{"formula": "K4ZnP2", "sg": "R-3m", "xc": "HSE", "calculated Eg (direct) [eV]": 1.70}
{"formula": "GeI2Sb", "sg": "P-3m1", "xc": "HSE", "calculated Eg (direct) [eV]": 1.32}
{"formula": "ilmenite-type MnO3Sn", "sg": "R-3", "xc": "GGA-PBE", "calculated Eg (direct) [eV]": 0.14}
{"formula": "B4O5S", "sg": "P2_1/m", "xc": "r2SCAN+rVV10", "calculated Eg (direct) [eV]": 4.55}
{"formula": "HgSe4SiTl2", "sg": "I-42m", "xc": "HSEsol", "calculated Eg (direct) [eV]": 1.19, "density [g/cm^3]": 7.51, "ΔE vs. competing phases [meV atom⁻¹]": 6, "experiment": "density = 7.39 g/cm³ (tetragonal, X-ray density)"}
{"formula": "InPS4", "sg": "Pc", "xc": "HSE", "calculated Eg (direct) [eV]": 3.39, "experiment": "InPS4 (I-4): band gap = 3.44 eV"}
{"formula": "GaO", "sg": "P6_3/mmc", "xc": "r2SCAN+rVV10", "calculated Eg (direct) [eV]": 1.76}
{"formula": "ordered Cs0.5Li0.5Si", "sg": "Fd-3m", "xc": "HSE", "calculated Eg (direct) [eV]": 1.17}
{"formula": "3R-CuLaO2", "xc": "HSE", "calculated Eg (direct) [eV]": 3.97, "density [g/cm^3]": 5.38, "ΔE vs. competing phases [meV atom⁻¹]": -38}
{"formula": "Li3Zr6Cl11", "sg": "P-3m1", "xc": "HSE", "calculated Eg (direct) [eV]": 1.08}
{"formula": "RbOH·4H2O", "sg": "Imm2", "xc": "r2SCAN+rVV10", "calculated Eg (direct) [eV]": 5.24}
{"formula": "Be7GeN6", "sg": "R-3m", "xc": "r²SCAN", "calculated Eg (direct) [eV]": 4.56}
{"formula": "BaCuP", "sg": "P2_13", "xc": "HSE", "calculated Eg (direct) [eV]": 1.73}
{"formula": "GeSeTe3Zr", "sg": "P2_1/m", "xc": "HSE", "calculated Eg (direct) [eV]": 0.90, "calculated band gap including spin-orbit coupling [eV]": 0.51}
{"formula": "AcF6La", "sg": "Pm-3", "xc": "HSE", "calculated Eg (direct) [eV]": 8.14}
{"formula": "Hf4La2O11", "sg": "Cm", "xc": "HSE", "calculated Eg (direct) [eV]": 5.77}